DFT results

Compound, Symmetry, Case, Theory, Result, measured
AlGa2P3, I-4m2, -, DFT (PBEsol), lowest Γ-point phonon frequency excluding acoustic modes (imaginary reported as negative) 96.10 cm-1; average linear CTE at 300 K 4.288 ppm/°C; overall Grueneisen parameter (T = 300 K) 0.624; constant-pressure heat capacity at 300 K 128.88 J/(mol K); S(298.15 K) 147.72 J/(mol K), -
CdZnS2, P3m1, -, PET-OMAD-S (machine-learned potential), lowest Γ-point phonon frequency excluding acoustic modes (imaginary reported as negative) 53.32 cm-1; average linear CTE at 300 K 5.390 ppm/°C; α⊥c(300 K) 5.692 ppm/°C; linear thermal expansivity along c at 300 K 4.787 ppm/°C; overall Grueneisen parameter (T = 300 K) 0.611; constant-pressure heat capacity at 300 K 91.88 J/(mol K), -
L21 InPd2Y, -, -, PET-OMAD-S (machine-learned potential), lowest Γ-point phonon frequency excluding acoustic modes (imaginary reported as negative) 78.30 cm-1; average linear CTE at 300 K 16.21 ppm/°C; overall Grueneisen parameter (T = 300 K) 2.504; constant-pressure heat capacity at 300 K 100.76 J/(mol K); S(298.15 K) 174.28 J/(mol K), -
SnSc3C, Pm-3m, -, DFT (PBEsol), lowest Γ-point phonon frequency excluding acoustic modes (imaginary reported as negative) 145.5 cm-1; average linear CTE at 300 K 8.187 ppm/°C; overall Grueneisen parameter (T = 300 K) 1.335; constant-pressure heat capacity at 300 K 110.30 J/(mol K); S(298.15 K) 128.55 J/(mol K), -
SrRu2P2, I4/mmm, -, PET-OMAD-S (machine-learned potential), lowest Γ-point phonon frequency excluding acoustic modes (imaginary reported as negative) 100.5 cm-1; average linear CTE at 300 K 11.58 ppm/°C; overall Grueneisen parameter (T = 300 K) 1.206; constant-pressure heat capacity at 300 K 112.15 J/(mol K); S(298.15 K) 141.60 J/(mol K), -
HgCdSe2, R3m, -, DFT (PBEsol), lowest Γ-point phonon frequency excluding acoustic modes (imaginary reported as negative) 25.75 cm-1; average linear CTE at 300 K 3.475 ppm/°C; overall Grueneisen parameter (T = 300 K) 0.384; constant-pressure heat capacity at 300 K 96.80 J/(mol K); S(298.15 K) 185.64 J/(mol K), -
AlGaN2, P4/mmm, -, PET-OMAD-S (machine-learned potential), lowest Γ-point phonon frequency excluding acoustic modes (imaginary reported as negative) 231.5 cm-1; average linear CTE at 300 K 9.736 ppm/°C; α⊥c(300 K) 9.014 ppm/°C; linear thermal expansivity along c at 300 K 11.18 ppm/°C; overall Grueneisen parameter (T = 300 K) 1.951; constant-pressure heat capacity at 300 K 74.76 J/(mol K), -
B3N2P, I-4m2, -, DFT (PBEsol), lowest Γ-point phonon frequency excluding acoustic modes (imaginary reported as negative) 349.7 cm-1; average linear CTE at 300 K 2.674 ppm/°C; α⊥c(300 K) 2.683 ppm/°C; linear thermal expansivity along c at 300 K 2.656 ppm/°C; overall Grueneisen parameter (T = 300 K) 0.879; constant-pressure heat capacity at 300 K 69.00 J/(mol K), -
InNaSe2, R-3m, -, PET-OMAD-S (machine-learned potential), lowest Γ-point phonon frequency excluding acoustic modes (imaginary reported as negative) 92.90 cm-1; average linear CTE at 300 K 19.16 ppm/°C; α⊥c(300 K) 18.75 ppm/°C; linear thermal expansivity along c at 300 K 19.99 ppm/°C; overall Grueneisen parameter (T = 300 K) 1.345; constant-pressure heat capacity at 300 K 98.92 J/(mol K), -
anti-La2O3-type Mg3Sb2, -, at 2 GPa, PET-OMAD-S (machine-learned potential), lowest Γ-point phonon frequency excluding acoustic modes (imaginary reported as negative) 78.88 cm-1; average linear CTE at 300 K 19.58 ppm/°C; α⊥c(300 K) 13.73 ppm/°C; linear thermal expansivity along c at 300 K 31.28 ppm/°C; overall Grueneisen parameter (T = 300 K) 1.875; constant-pressure heat capacity at 300 K 121.50 J/(mol K), "Mg3Sb2 (P-3m1) at ambient pressure: linear thermal expansion coefficient 22.3 10⁻⁶/K (polycrystal, 300 to 773 K, dilatometry), heat capacity 120 J/(mol K) (290 to 373 K); Mg3Sb2 (trigonal, CaAl2Si2-type, P-3m1) at ambient pressure: linear thermal expansion coefficient 18.8 10⁻⁶/K (in the basal plane, 299 to 770 K, multi-temperature synchrotron powder XRD), linear thermal expansion coefficient 24.2 10⁻⁶/K (along c, 299 to 770 K, multi-temperature synchrotron powder XRD)"
AlB2-type TiB2, -, -, DFT (PBEsol), lowest Γ-point phonon frequency excluding acoustic modes (imaginary reported as negative) 525.8 cm-1; average linear CTE at 300 K 4.655 ppm/°C; α⊥c(300 K) 3.509 ppm/°C; linear thermal expansivity along c at 300 K 6.945 ppm/°C; overall Grueneisen parameter (T = 300 K) 1.281; constant-pressure heat capacity at 300 K 43.71 J/(mol K), "linear thermal expansion coefficient 8 10⁻⁶/K, linear thermal expansion coefficient 6.6 10⁻⁶/K (hexagonal, in the basal plane, 298 to 1273 K), linear thermal expansion coefficient 8.6 10⁻⁶/K (hexagonal, along c, 298 to 1273 K), heat capacity 43.8 J/(mol K) (hexagonal, ceramic, 300 K)"
FeSi-type OsSi, -, -, DFT (PBEsol), lowest Γ-point phonon frequency excluding acoustic modes (imaginary reported as negative) 119.0 cm-1; average linear CTE at 300 K 4.367 ppm/°C; overall Grueneisen parameter (T = 300 K) 1.149; constant-pressure heat capacity at 300 K 43.28 J/(mol K); S(298.15 K) 50.60 J/(mol K), -
layered RhLiO2, R-3m, -, PET-OMAD-S (machine-learned potential), lowest Γ-point phonon frequency excluding acoustic modes (imaginary reported as negative) 166.6 cm-1; average linear CTE at 300 K 13.59 ppm/°C; α⊥c(300 K) 15.95 ppm/°C; linear thermal expansivity along c at 300 K 8.874 ppm/°C; overall Grueneisen parameter (T = 300 K) 1.342; constant-pressure heat capacity at 300 K 79.12 J/(mol K), -
CaAl2Si2-type BaMg2As2, P-3m1, -, DFT (PBEsol), lowest Γ-point phonon frequency excluding acoustic modes (imaginary reported as negative) 91.75 cm-1; average linear CTE at 300 K 12.72 ppm/°C; α⊥c(300 K) 11.61 ppm/°C; linear thermal expansivity along c at 300 K 14.96 ppm/°C; overall Grueneisen parameter (T = 300 K) 1.267; constant-pressure heat capacity at 300 K 119.25 J/(mol K), -
NbNaS2, P63/mmc, -, PET-OMAD-S (machine-learned potential), lowest Γ-point phonon frequency excluding acoustic modes (imaginary reported as negative) 51.45 cm-1; average linear CTE at 300 K 12.07 ppm/°C; α⊥c(300 K) 5.824 ppm/°C; linear thermal expansivity along c at 300 K 24.58 ppm/°C; overall Grueneisen parameter (T = 300 K) 1.321; constant-pressure heat capacity at 300 K 89.76 J/(mol K), -
ZnCdTe2, R3m, -, DFT (PBEsol), lowest Γ-point phonon frequency excluding acoustic modes (imaginary reported as negative) 33.72 cm-1; average linear CTE at 300 K 7.497 ppm/°C; overall Grueneisen parameter (T = 300 K) 0.774; constant-pressure heat capacity at 300 K 97.40 J/(mol K); S(298.15 K) 176.88 J/(mol K), -
PbPdHf, F-43m, -, PET-OMAD-S (machine-learned potential), lowest Γ-point phonon frequency excluding acoustic modes (imaginary reported as negative) 124.9 cm-1; average linear CTE at 300 K 10.54 ppm/°C; overall Grueneisen parameter (T = 300 K) 1.969; constant-pressure heat capacity at 300 K 73.80 J/(mol K); S(298.15 K) 121.35 J/(mol K), -
chalcopyrite Ga2PAs, -, -, PET-OMAD-S (machine-learned potential), lowest Γ-point phonon frequency excluding acoustic modes (imaginary reported as negative) 77.35 cm-1; average linear CTE at 300 K 3.939 ppm/°C; overall Grueneisen parameter (T = 300 K) 0.475; constant-pressure heat capacity at 300 K 90.72 J/(mol K); S(298.15 K) 121.88 J/(mol K), "GaP0.5As0.5 (alloy, F-43m): linear thermal expansion coefficient 5.91 10⁻⁶/K (lattice constant measurements)"
stannite ZnCu2GeTe4, -, -, PET-OMAD-S (machine-learned potential), lowest Γ-point phonon frequency excluding acoustic modes (imaginary reported as negative) 51.04 cm-1; average linear CTE at 300 K 8.778 ppm/°C; overall Grueneisen parameter (T = 300 K) 0.955; constant-pressure heat capacity at 300 K 193.44 J/(mol K); S(298.15 K) 328.64 J/(mol K), -
L12 Zn3Nb, -, -, DFT (PBEsol), lowest Γ-point phonon frequency excluding acoustic modes (imaginary reported as negative) 146.5 cm-1; average linear CTE at 300 K 10.62 ppm/°C; overall Grueneisen parameter (T = 300 K) 1.640; constant-pressure heat capacity at 300 K 96.76 J/(mol K); S(298.15 K) 130.08 J/(mol K), -
NbKS2, P63/mmc, -, DFT (PBEsol), lowest Γ-point phonon frequency excluding acoustic modes (imaginary reported as negative) 52.88 cm-1; average linear CTE at 300 K 10.08 ppm/°C; α⊥c(300 K) 8.036 ppm/°C; linear thermal expansivity along c at 300 K 14.18 ppm/°C; overall Grueneisen parameter (T = 300 K) 1.260; constant-pressure heat capacity at 300 K 89.64 J/(mol K), -
Cu3Au-type Cu3Pt, -, -, DFT (PBEsol), lowest Γ-point phonon frequency excluding acoustic modes (imaginary reported as negative) 143.9 cm-1; average linear CTE at 300 K 11.38 ppm/°C; overall Grueneisen parameter (T = 300 K) 2.099; constant-pressure heat capacity at 300 K 97.64 J/(mol K); S(298.15 K) 135.20 J/(mol K), -
PtZrSi, F-43m, -, DFT (PBEsol), lowest Γ-point phonon frequency excluding acoustic modes (imaginary reported as negative) 213.5 cm-1; average linear CTE at 300 K 6.289 ppm/°C; overall Grueneisen parameter (T = 300 K) 1.566; constant-pressure heat capacity at 300 K 69.15 J/(mol K); S(298.15 K) 88.29 J/(mol K), -
TiS, P63/mmc, -, DFT (PBEsol), lowest Γ-point phonon frequency excluding acoustic modes (imaginary reported as negative) 255.4 cm-1; average linear CTE at 300 K 9.857 ppm/°C; α⊥c(300 K) 13.45 ppm/°C; linear thermal expansivity along c at 300 K 2.679 ppm/°C; overall Grueneisen parameter (T = 300 K) 1.761; constant-pressure heat capacity at 300 K 44.40 J/(mol K), heat capacity 48.1 J/(mol K) (298.15 K)
defect chalcopyrite Ga2HgTe4, -, -, PET-OMAD-S (machine-learned potential), lowest Γ-point phonon frequency excluding acoustic modes (imaginary reported as negative) 41.26 cm-1; average linear CTE at 300 K 8.956 ppm/°C; overall Grueneisen parameter (T = 300 K) 0.598; constant-pressure heat capacity at 300 K 170.10 J/(mol K); S(298.15 K) 319.69 J/(mol K), -
CaCl2, Fm-3m, -, DFT (PBEsol), lowest Γ-point phonon frequency excluding acoustic modes (imaginary reported as negative) 158.8 cm-1; average linear CTE at 300 K 26.29 ppm/°C; overall Grueneisen parameter (T = 300 K) 2.110; constant-pressure heat capacity at 300 K 74.85 J/(mol K); S(298.15 K) 106.05 J/(mol K), "CaCl2 (Pnnm): linear thermal expansion coefficient 22.3 10⁻⁶/K (300 to 463 K), heat capacity 72.59 J/(mol K), standard entropy 108.4 J/(mol K) (298 K)"
2H-CoAgO2, -, -, PET-OMAD-S (machine-learned potential), lowest Γ-point phonon frequency excluding acoustic modes (imaginary reported as negative) 47.74 cm-1; average linear CTE at 300 K 7.358 ppm/°C; α⊥c(300 K) 9.259 ppm/°C; linear thermal expansivity along c at 300 K 3.557 ppm/°C; overall Grueneisen parameter (T = 300 K) 1.341; constant-pressure heat capacity at 300 K 75.20 J/(mol K), -
CdS, P63mc, -, PET-OMAD-S (machine-learned potential), lowest Γ-point phonon frequency excluding acoustic modes (imaginary reported as negative) 32.40 cm-1; average linear CTE at 300 K 2.806 ppm/°C; α⊥c(300 K) 2.064 ppm/°C; linear thermal expansivity along c at 300 K 4.290 ppm/°C; overall Grueneisen parameter (T = 300 K) 0.326; constant-pressure heat capacity at 300 K 46.40 J/(mol K), "CdS (greenockite, P63mc): linear thermal expansion coefficient 4 10⁻⁶/K (along c, 298 K); CdS (wurtzite, P63mc): linear thermal expansion coefficient 4 10⁻⁶/K, linear thermal expansion coefficient 4 10⁻⁶/K (in the basal plane, 300 K), Grüneisen parameter -0.8 (low-temperature limit, from thermal expansion), heat capacity 48.6 J/(mol K) (single crystal, 298 K)"
Al3PN2, I-4m2, -, PET-OMAD-S (machine-learned potential), lowest Γ-point phonon frequency excluding acoustic modes (imaginary reported as negative) 179.4 cm-1; average linear CTE at 300 K 2.707 ppm/°C; overall Grueneisen parameter (T = 300 K) 0.520; constant-pressure heat capacity at 300 K 107.22 J/(mol K); S(298.15 K) 89.58 J/(mol K), -
CO2-V, -, -, PET-OMAD-S (machine-learned potential), lowest Γ-point phonon frequency excluding acoustic modes (imaginary reported as negative) 344.8 cm-1; average linear CTE at 300 K 5.991 ppm/°C; α⊥c(300 K) 9.841 ppm/°C; linear thermal expansivity along c at 300 K -1.711 ppm/°C; overall Grueneisen parameter (T = 300 K) 1.032; constant-pressure heat capacity at 300 K 33.84 J/(mol K), -
B2AlN3, P3m1, -, DFT (PBEsol), lowest Γ-point phonon frequency excluding acoustic modes (imaginary reported as negative) 233.6 cm-1; average linear CTE at 300 K 3.034 ppm/°C; α⊥c(300 K) 3.917 ppm/°C; linear thermal expansivity along c at 300 K 1.268 ppm/°C; overall Grueneisen parameter (T = 300 K) 1.000; constant-pressure heat capacity at 300 K 69.72 J/(mol K), -
YRbS2, R-3m, -, PET-OMAD-S (machine-learned potential), lowest Γ-point phonon frequency excluding acoustic modes (imaginary reported as negative) 75.62 cm-1; average linear CTE at 300 K 17.00 ppm/°C; α⊥c(300 K) 14.11 ppm/°C; linear thermal expansivity along c at 300 K 22.78 ppm/°C; overall Grueneisen parameter (T = 300 K) 1.528; constant-pressure heat capacity at 300 K 96.32 J/(mol K), -